DFT results

r2SCAN gives CdLi2SiO4 in I-42m a formation energy of -2.38 eV per atom.
r2SCAN predicts that Cs2KSrPb2PoC2O6F3 in P3m1 has a formation energy of -2.10 eV per atom.
HSE06 gives ilmenite MnCoO3 a sizes of the largest moments within atomic spheres (Mn) of 2.60 μB and a sizes of the largest moments within atomic spheres (Co) of 2.57 μB.
r2SCAN+U and HSE06 gives zinc manganese iron oxide (Zn3MnFe8O16) in P-4m2 (remark: signs depend on the cell's orientation) a piezoelectric stress coefficient (e15) of 0.09 C/m² and a piezoelectric stress coefficient (e31) of 0.10 C/m².
r2SCAN predicts that Mg2Ga intermetallic in Pnma has a plasma frequency of 5.47 eV, a rms Fermi velocity of 8.50 ×10⁵ m/s, a resistivity times mean free path of 15.4 ×10⁻¹⁶ Ω m², a lowest plasma frequency of 3.57 eV, a highest plasma frequency of 7.26 eV and a resistivity times mean free path along best axis of 10.2 ×10⁻¹⁶ Ω m².
PBE0 gives interstitial H next to interstitial N in monoclinic HfO2 in P21/c (remark: H_i–N_i(-2) can rearrange into a lower defect; the host may rearrange around H_i–N_i(-2); the host may rearrange around H_i–N_i(-4); H_i–N_i(-4) may not be converged; H_i–N_i can rearrange into a lower defect) a transition level above valence band (-2/-4) of 5.53 eV.
r2SCAN gives CrTlGeS3 in P2_1/m a band centre from the valence band top (filled shells, Ge 4s) of -8.09 eV, an electrons per atom (filled shells, Ge 4p) of 2.2, an electrons per atom (filled shells, S 3p) of 4.6 and a band centre from the valence band top (filled shells, S 3p) of -3.66 eV.
PET-OMAD-S (machine-learned potential) predicts that zinc telluride (ZnTe) in P6_422 (+4.5% shear strain between [0001] and [1-100]) has a lowest optical phonon at the zone centre (negative if imaginary) of 46.12 cm⁻¹.
r2SCAN gives alpha-RuP4 in P21/c a volume of 15.5 Å³ per atom. Measurements on RuP4 (P-1) find a volume of 15.44 Å³/atom (diffraction).
r2SCAN+U predicts that Pb3Fe2(PO4)4 in P21/c has an elastic constant (C44) of 32.0 GPa, an elastic constant (C55) of 33.4 GPa, an elastic constant (C66) of 66.7 GPa, an elastic constant (C15) of 8.9 GPa, an elastic constant (C25) of -3.7 GPa and an elastic constant (C35) of 5.4 GPa.
r2SCAN predicts that strontium metasilicate (SrSiO3) in Pna2_1 has a mean phonon frequency (Sr) of 141 cm-1, a mean phonon frequency (Si) of 592 cm-1 and a mean phonon frequency (O) of 478 cm-1.
HSE06+SOC gives positive charge carriers (holes) in 6R-plumbous iodide a Seebeck coefficient at 300 K (doping 1e+18 per cm³) of 446 μV/K, a Seebeck coefficient at 300 K (doping 1e+19 per cm³) of 254 μV/K, a Seebeck coefficient at 300 K (doping 1e+20 per cm³) of 110 μV/K and a Seebeck coefficient at 300 K (doping 1e+21 per cm³) of 103 μV/K.
r2SCAN+rVV10 gives a Ca3GeO(121)/germanium(110) stack a work of separation of 1.71 J/m² and a shortest distance across of 2.33 Å.
HSE06 gives an Al dopant on a Sn site in dolomite-type CaSnB2O6 (remark: further charges may be stable) a transition level above valence band (0/-1) of 0.97 eV and a transition level below conduction band (0/-1) of 4.91 eV.
r2SCAN gives yttrium magnesium nitride (Y3MgN) in Pm-3m a unscreened plasma energy of free electrons of 1.79 eV, a lowest plasmon of 7.55 eV, a sunlight absorbed by an opaque piece of 55 %, a daylight through a 10 nm film of 29 % and a mean interband ε2 from 800 to 2500 nm of 19.
r2SCAN predicts that a random alloy of Pt3Ge0.75Al0.25 in I4/mcm (remark: The cell didn't keep the structure that is given, since the atoms of one kind of site moved 0.17 Å together, so its values are those of a distorted form) has a mixing energy of -6.9 meV/atom, an interaction parameter of -0.148 eV per shared site, a density of 17.66 g/cm³ and a volume above Vegard's law of 0.4 %.
r2SCAN predicts that ZrNb2Fe9 intermetallic in R-3m has a field gradient Vzz (Zr) of 6.72 ×10²¹ V/m², a field gradient's asymmetry (Zr) of 0.00, a quadrupole coupling size (Zr) of 28.6 MHz, a highest NQR line (Zr) of 8.58 MHz, a field gradient Vzz (Nb) of 2.04 ×10²¹ V/m² and a field gradient's asymmetry (Nb) of 0.00.
r2SCAN+U predicts that the (011) surface of SrTi4O8 in P-1 (ending in half a plane of O over half a plane of O and Ti) has a moment within spheres of topmost atoms (Ti) of 0.00 μB.
r2SCAN predicts that Sr3Pt3Cu intermetallic in C2/m has a resistivity times mean free path along worst axis of 57.8 ×10⁻¹⁶ Ω m².
r2SCAN gives Nb6PtGe in Pm-3 a colour CIELAB (L*) of 85, a colour CIELAB (a*) of 2, a colour CIELAB (b*) of 3 and a colour CIELAB (C*) of 4.
r2SCAN+SOC predicts that cesium lutetium cadmium telluride (CsLuCdTe3) in Cmcm has a undoped Seebeck coefficient (900 K) of -89 μV/K.
r2SCAN predicts that Ru3OsGa4Al4 intermetallic in P4mm has a volume of 13.9 Å³ per atom.
HSE06 gives a Nb dopant on a Zr site in wurtsalt ZrZnN2 in P3m1 (remark: further charges may be stable) a transition level above valence band (+1/0) of 2.27 eV, a transition level below conduction band (+1/0) of 0.94 eV, a transition level above valence band (0/-1) of 2.66 eV and a transition level below conduction band (0/-1) of 0.55 eV.
r2SCAN gives strontium bismuth fluoride (Sr4Bi3F17) in P1 a mean Bader charge (Sr) of 1.74 e, a mean Bader charge (Bi) of 2.28 e and a mean Bader charge (F) of -0.81 e.